r2SCAN meta-GGA predicts that cubic Pt1 Ru1 Sc2 (Fm-3m) has a crystallographic density Dx of 9.54 g cm⁻³, an energy relative to competing phases of 16 meV atom⁻¹, an E_coh per atom of 6.03 eV atom⁻¹ and a N(EF) of 0.23 per eV per atom.
r2SCANh predicts that trigonal Bi2 S2 Se1 (P-3m1) has a magnetic moment of 0.00 μ_B/atom.
r2SCAN+rVV10 gives monoclinic As3 In1 Tl4 (Pc) a magnetic moment of 0.00 μ_B/atom.
r2SCAN meta-GGA gives orthorhombic ordered Ba0.5Ca0.5TcO3 (Cmcm) a crystallographic density Dx of 6.25 g cm⁻³, an energy relative to competing phases of 51 meV atom⁻¹ and an E_coh per atom of 5.74 eV atom⁻¹.
r2SCAN+U gives rhombohedral Be1 Mn1 O3 (R-3c) a shear modulus G of 150 GPa and a modulus of elasticity of 372 GPa.
r2SCAN+rVV10 predicts that orthorhombic ordered Rb0.2K0.8Cl (Pmmm) has a crystallographic density Dx of 2.10 g cm⁻³ and an E_coh per atom of 3.35 eV atom⁻¹.
r2SCAN meta-GGA predicts that rhombohedral Al2 Mg1 O4 (R3m) has a formation energy of -3.21 eV atom⁻¹. In the lab, Al2 Mg1 O4 (Fd-3m) shows a formation enthalpy of -2299 kJ/mol (298 K, NIST-JANAF thermochemical tables).
HSE06 hybrid DFT predicts that trigonal Ga1 Li1 Se2 (P3_121) has a calculated energy band gap of 2.84 eV. In experiments on Ga1 Li1 Se2 (Pna21), the band gap is 3.34 eV (single crystal, 298 K).